Calculated properties

Q: What does r2SCAN give for BaPd₂Si₂ (space group I4/mmm)?
A: The solar-weighted absorptance of a planar surface is 40 %, the −ε1/ε2 at 633 nm is 0.81, the optical reflectance for 633 nm light is 68 % and the light transmittance τv of a layer of thickness 10 nm under daylight illumination is 43 %.

Q: What does HSE06 give for hexagonal Ge₂Sb₂Te₅ (space group P-3m1)?
A: The calculated Eg^dir is 0.63 eV.
Experimentally, Ge2Sb2Te5 (P-3m1) has an optical gap of 0.5 eV (hexagonal).

Task: estimate the r2SCAN result for F₆GaLiSn (space group Pc).
Answer: calculated energy band gap 4.8 eV

Q: What does r2SCAN+U give for NiO₆Pd₃ (space group Immm)?
A: The volume is 11 Å3/atom.

Q: What does r2SCAN+U give for Ba₂CoCrO₆ (space group Fm-3m)?
A: The net magnetic moment μ is 0.0 Bohr magnetons per atom.

Task: estimate the r2SCAN result for Ga₃Ni₄ (space group R-3).
Answer: density 9.00 g/cc, cohesive energy 4.21 eV per atom and density of states at the Fermi energy 0.52 per eV per atom

Q: What does PET-OMAD-S (machine-learned potential) give for antifluorite Li₂S (-3% uniaxial strain parallel to [111])?
A: The volume is 15 Å3/atom.
Experiment gives unstrained Li2S (Fm-3m) a volume of 15.62 Å³/atom (diffraction).

Task: estimate the r2SCAN result for GeSi2O6 (space group Cm).
Answer: density 2.19 g/cc, energy above the lowest-energy combination of other phases 49 meV per atom and cohesive energy 5.93 eV per atom

Task: estimate the r2SCAN result for AsCs₁₂F₃₃Zr₆ (space group P1).
Answer: volume 21 Å3/atom

Q: What does r2SCAN+rVV10 give for Rb2S5 (space group C2)?
A: The energy above the lowest-energy combination of other phases is 27 meV per atom and the cohesive energy is 3.15 eV per atom.

Q: What does PBEsol give for In₃La (space group Pm-3m)?
A: The resistivity ρ at 300 K is 16 μΩ·cm.
Experimentally, it has a resistivity of 15.7 μΩ cm (AuCu3 type, single crystal, 300 K, four-probe dc).

Q: What does r2SCAN give for Cu₅Li₉Si₅ (space group R3m)?
A: The energy width ΔE of the transparent range above the lowest plasmon resonance is 0.00 eV, the width of the hyperbolic energy window is 0.00 eV, the C* value in CIELAB colour space is 43, the lightness index L* is 53, the a* is 40 and the b* color value (+ yellow, − blue) is -14.

Q: What does PBEsol give for AlIn₂N₃ (space group P3m1)?
A: The elastic modulus C33 is 311.4 GPa, the elastic modulus C44 is 52.68 GPa, the VRH Poisson's ratio is 0.315, the empirical-model Hv is 9.672 GPa, the isotropic aggregate VP is 6.282 km s⁻¹ and the vt (polycrystal) is 3.267 km s⁻¹.

Q: What does r2SCAN give for HSiTi₂ (space group I4/mcm)?
A: The r2SCAN electron-phonon resistivity at 300 K in the lowest-resistivity direction is 14.97 μΩ·cm.

Task: estimate the PBE result for BMnSi (space group Pmn2₁).
Answer: density 4.96 g/cc, energy above the lowest-energy combination of other phases 302 meV per atom, cohesive energy 4.99 eV per atom and density of states at the Fermi energy 0.33 per eV per atom

Q: What does PET-OMAD-S (machine-learned potential) give for fluorite-type BaCl₂?
A: The GH is 8.75 GPa, the E_Hill is 24.04 GPa, the elastic modulus C11 is 48.67 GPa, the elastic modulus C12 is 23.30 GPa, the elastic modulus C44 is 6.80 GPa and the VRH Poisson's ratio is 0.374.